Simulation summary

Calculations on LuNiC2 (Amm2) with HSEsol yield a Debye temp. of 523 K. Experiment gives LuNiC2 (monoclinic CDW superstructure, Cm) a Debye temperature of 500 K (single crystal, calorimetric, low temperature specific heat).
Calculations on NaCl-type YS with HSEsol yield a Debye temp. of 389 K. In experiments on YS (Fm-3m), the Debye temperature is 387 K (NaCl structure, from elastic constants).
Calculations on sphalerite (ZnS) with HSE06+D3 yield a Debye temp. of 358 K. Measurements on ZnS (F-43m) find a Debye temperature of 315 K (cubic, 300 K).
With HSE06+D3, we obtain for chalcopyrite CdSnAs2 (I-42d) a Debye temp. of 240 K. In the lab, it shows a Debye temperature of 234 K (from data near 4 K, thermal conductivity).
Calculations on rock-salt AgBr (Fm-3m) with HSE06+D3 yield a Debye temp. of 154 K. In experiments on AgBr (Fm-3m), the Debye temperature is 144 K (298 K, calorimetric, room temperature fit).